First-principles data

Calculations on Pt$_{4}$AuZn intermetallic (P4/mmm) with r2SCAN yield a worst-axis resistivity scaling figure of merit ρ$_{0}$ × λ of 13.6 ×10⁻¹⁶ Ω m².
Calculations on Fe$_{3}$Ir intermetallic (Immm) with r2SCAN yield an iron 3d density of states at the Fermi energy per eV per iron atom of 0.32 and an iridium 5d density of states at the Fermi energy per eV per iridium atom of 0.33.
Calculations on Ag5Bi2Br12 (P-1) with r2SCAN+rVV10 yield a Fermi-level density of states g(E$_{F}$) in the presence of SOC of 0.23 per eV per atom.
With r2SCAN+U, we obtain for Ag3Ni3PtO8 (C2/m) a stiffness coefficient c$_{11}$ of 192 GPa, a stiffness coefficient c$_{12}$ of 76.5 GPa, a stiffness coefficient c$_{13}$ of 66.5 GPa, a stiffness coefficient c$_{22}$ of 186 GPa, a stiffness coefficient c$_{23}$ of 79.4 GPa and a stiffness coefficient c$_{33}$ of 286 GPa.
With r2SCAN+SOC, we obtain for the (10$\bar{1}$0) surface plane of BaPt$_{2}$In intermetallic (P6$_{3}$/mmc) (4.0 Å thin film) an E$_{vac}$ − E$_{F}$ of 2.47 eV.
With PBEsol, we obtain for the platinum iridium nickel silicide PtIrNi$_{2}$Si$_{2}$ (P3m1) a volume of 12.9 Å³/atom.
Calculations on bcc Na (100) on a CsCl-type ThTe (110) substrate with r2SCAN+rVV10 yield a work of separation per unit area of 0.636 J/m2, a d$_{min}$ (film–substrate) of 3.14 Å and a V$_{CPD}$ of 0.106 eV.
With r2SCAN, we obtain for InTaO4 (Pnc2) a lowest ω$_{opt}$(Γ) (< 0 if imaginary) of 118.0 cm^-1, a directionally averaged lattice thermal conductivity κ$_{L}$ at 300 K of 10.36 W/m·K and a direction-averaged lattice contribution to the thermal conductivity at 300 K with every element isotopically pure of 10.37 W/m·K.
As measured, bulk YNbO4 (monoclinic fergusonite, C2/c) has a band gap of 4.56 eV (powder, 300 K, diffuse reflectance). With r2SCAN, we obtain for the tetragonal yttrium niobate(001) surface (10.9 Å thin film) a computed band gap E$_{g}$ of 4.16 eV.
Calculations on cuspidine-type Gd$_{4}$Ga$_{2}$O$_{9}$ with r2SCAN and HSE06 yield a low-frequency dielectric constant of 14.8.
Calculations on the magnesium zinc palladium fluoride MgZnPdF$_{6}$ (P$\bar{3}$1c) with r2SCAN yield an E$_{form}$ of -2.58 eV/atom.
With r2SCAN+rVV10, we obtain for C11H10AgN3O3 (P2/c) a VB1–VB2 splitting of 0.00 eV.
Calculations on P63/mmc Ta3AlC2(0001) on Cmcm ZrTe5(010) with r2SCAN+rVV10 yield a work of separation per unit area of 2.09 J/m2, a d$_{min}$ (film–substrate) of 2.68 Å and a V$_{CPD}$ of 0.58 eV.
Calculations on Al$_{2}$Te$_{3}$Se$_{2}$ (Cm) with LDA yield a relative permittivity ε$_{r}$ (electronic contribution, averaged over directions) of 14.13 and a static refractive index n(0) averaged over directions of 3.759.
Calculations on BaHf5Sn3 (Pbcm) with r2SCAN (remark: the magnetic order is undecided) yield a maximum on-site magnetic moment of 0.08 μB, a magnetic polarization J of 0.01 T and a magnitude of the spin polarization at the Fermi level of 11 %.
With r2SCAN+rVV10, we obtain for ordered Rb$_{0.5}$K$_{0.5}$InTe$_{2}$ (I422) a VB1–VB2 splitting of 0.00 eV.